First-principles data

Crystal; Symmetry; Case; Theory; Remark; Result; lab value
CaIrO3; Cmcm; -; r2SCAN; without LO-TO splitting; highest phonon wavenumber at q = 0 (without LO–TO splitting) 650 cm⁻¹; highest zone-centre phonon 712 cm⁻¹ (powder, Raman spectroscopy)
HgBeSe2; I-42d; -; HSE06; -; computed VBM–CBM gap 1.89 eV; -
CsLi3Cl4; Cmcm, orthorhombic; -; r2SCAN; -; "average Bader charge of Cs 0.86 e; average Bader charge of Li 0.91 e; average Bader charge of Cl -0.90 e"; -
AuCu3-type ScIn3; Pm-3m, cubic; -; r2SCAN; -; phonon energy ħω below which 50% of the resistivity ρ(77 K) arises 12 meV; -
BaAuSF; Cmme, orthorhombic; Au vacancy; DD-RSH-CAM; -; "charge-state transition level (1+/1-) referenced to the VBM 0.32 eV; charge-state transition level (1+/1-) under the CBM 2.82 eV"; -
caesium pentafluorotellurate(IV); Pnma, orthorhombic; -; r2SCAN; -; "high-frequency edge of the phonon DOS 619 cm⁻¹; frequency of the highest longitudinal optical (LO) mode at the Γ point 619 cm⁻¹; mean vibrational frequency 228 cm⁻¹; Debye temperature from the first moment of the phonon density of states 437 K; largest phonon band gap 82 cm⁻¹; zero-point vibrational energy (ZPVE) 42.3 meV/atom"; -
Sc2Zn2In; P4/mbm, tetragonal; -; r2SCAN; -; "shear elastic modulus 39.3 GPa; elastic modulus 101 GPa; Poisson's coefficient ν 0.29; ρ_calc 5.78 g/cm^3; bulk modulus B 76.9 GPa; Ranganathan–Ostoja-Starzewski anisotropy index 7.1"; -
Nd2US5; Pnma; (110) surface, ending in S over 2 S; r2SCAN; -; out-of-plane displacement of outer sulfur atoms (positive away from the slab centre) -0.15 Å; -
MoF5; C2/m; -; PET-OMATPES (a learned potential that was trained on r2SCAN), at its own relaxed structure and not DFT's; -; formation energy -2.66 eV/atom; formation enthalpy -1387.4 kJ/mol (monoclinic, 298 K)
BaMgIn11; C2/m, monoclinic; -; r2SCAN; -; "bare intraband plasma frequency ħω_p 5.39 eV; lowest bare plasma energy over all polarisations 5.27 eV; lowest plasmon energy 10.73 eV; quasi-static Q_LSPR (−ε1/ε2) at 633 nm 1.3; solar absorptivity of the opaque material 18 %; visible transmittance T_vis at a film thickness of 10 nm 14 %"; -
PtAg5Au4; P4/mmm, tetragonal; -; r2SCAN; -; "CIELAB lightness L* 88; a* -3; CIELAB yellow-blue coordinate b* 20; CIELAB chroma 20"; -
SrZnF4; Cmc2_1, orthorhombic; -; r2SCAN; -; "C11 168 GPa; C12 49.9 GPa; C13 72.7 GPa; C22 88.6 GPa; C23 50.2 GPa; C33 94.0 GPa"; -
AuInS2; R-3m; at 300 K; r2SCAN; -; "median free path ℓ of the phonons that carry heat 87 nm; v_median of heat-carrying phonons 2.1 km s⁻¹; median phonon scattering time for heat-carrying modes 48 ps"; -
Fe2Rh6Pt; C2/m, monoclinic; -; r2SCAN; -; formation energy -0.10 eV/atom; -
C3H3CuN2; P2_1/c, monoclinic; -; r2SCAN + SOC; -; "spin-orbit-induced spin splitting in the valence band 0.00 meV; valence-band linear Rashba/Dresselhaus spin-splitting coefficient 0.00 eV Å; conduction-electron spin splitting 0.00 meV; spin-splitting strength α in the conduction band 0.00 eV Å"; -
La3SbS6; Cmc2_1, orthorhombic; -; r2SCAN+rVV10 shifted to the HSE06 gap; -; "RI (long-wavelength limit) 2.65; ε_inf 7.04; RI at 589 nm 3.07; long-wavelength refractive-index anisotropy 0.221; Δn at 589 nm 0.428; threshold energy for direct absorption of 1 per micrometer 2.23 eV"; -
V2Mo2O11; R-3m, rhombohedral; -; HSE06; -; "ε_inf 6.25; refractive index 2.50; birefringence δ 0.326; reflectivity below the band gap 0.184; electronic dipole polarizability 31.2 Å³ per formula unit"; -
Nb3V2Ga4Sn2; Pmmn; -; PBE; -; cell volume per atom 17.9 A^3/atom; -
Y6SiSe2S3; C2/m, monoclinic; -; r2SCAN; metallic, and in good metals electrons carry most of the heat; "bulk modulus divided by modulus of rigidity 1.62; longitudinal wave speed cL 5.60 km s⁻¹; sound velocity vT (shear mode) 3.26 km s⁻¹; average sound velocity 3.62 km s⁻¹; Debye temperature (ΘD) 380 K; κ_min 0.84 W m⁻¹ K⁻¹"; -
Zr2PtAu; P21/m; -; r2SCAN; -; "shear elastic modulus 48.7 GPa; elastic modulus 133 GPa; Poisson's coefficient ν 0.36; ρ_calc 12 g/cm^3; bulk modulus B 157 GPa; Ranganathan–Ostoja-Starzewski anisotropy index 2.5"; -
Mg2AsN3; Cmc2_1, orthorhombic; As on the N site, 8b site (0.15, 0.19, 0.41); r2SCAN with HSE06 band edges; further charges may be stable; emission FWHM at room temperature for electron capture in charge state +1 0.47 eV; -
C2H12BI3N2; P21/m; -; r2SCAN+rVV10; -; C46 1.3 GPa; -
interface of Al0.5625In0.4375P with AlSb0.0625As0.9375 (substrate: GaAs(001)); -; -; HSE06 + SOC; -; "valence band offset of Al0.5625In0.4375P with respect to AlSb0.0625As0.9375 -0.430 eV; computed energy gap of AlSb0.0625As0.9375 1.778 eV"; -
crystalline Ti3Nb/a-ZrO2 gate stack, with 7 O/nm² at the interface; -; -; r2SCAN; a learned potential made the glass; "Φm,vac (separated metal slab) 4.428 eV; work of adhesion Wad for rigid separation 3.995 J/m^2"; -
HfZrPd2Cu2In2; P-4m2; -; r2SCAN; -; product of resistivity and electron mean free path along the least favourable axis 17.7 ×10⁻¹⁶ Ω m²; -
TiCo2Al; P4/mmm; -; r2SCAN; doubtful; "near-Fermi-level density of states (DOS, window half-width ≈ 0.4 eV) 0.337 states/eV per atom; electron spin polarization in an energy window around EF 77.45 %; maximum local spin moment 0.869 Bohr magnetons"; TiCo2Al (Fm-3m): ordered moment 0.35 μB (for Co)
sodium orthoplumbate; P-1, triclinic; O interstitial, under the most favorable growth conditions for the defect; r2SCAN with HSE06 band edges; -; "defect formation energy of the +2 charge state for EF at the valence band edge 0.74 eV; defect formation energy of the +1 charge state for EF at the valence band edge 0.55 eV; defect formation energy of the 0 charge state for EF at the valence band edge 1.89 eV; defect formation energy of the -1 charge state for EF at the valence band edge 3.81 eV; defect formation energy of the -2 charge state for EF at the valence band edge 6.64 eV"; -
B2 TiOs; Pm-3m; -; r2SCAN; -; "average atomic basin volume of titanium from Bader analysis 8.6 Å³; average atomic basin volume of osmium from Bader analysis 20.7 Å³"; -
C8H7N3OS; P2_1/c, monoclinic; -; r2SCAN+rVV10; -; cell volume per atom 9.9 A^3/atom; -
ThIrBi; -; (110) slab, about 7 Å thick, with yttrium in place of the outermost thorium; HSE06; -; computed VBM–CBM gap 0.00 eV; -
stannic sulfide; R-3m, rhombohedral; -; r2SCAN+rVV10; -; energy separation between the two highest valence bands 0.19 eV; -
pyrite-type osmium(IV) sulfide; -; -; r2SCAN; -; "average atomic basin volume of osmium from Bader analysis 14.8 Å³; average atomic basin volume of sulfur from Bader analysis 15.0 Å³"; -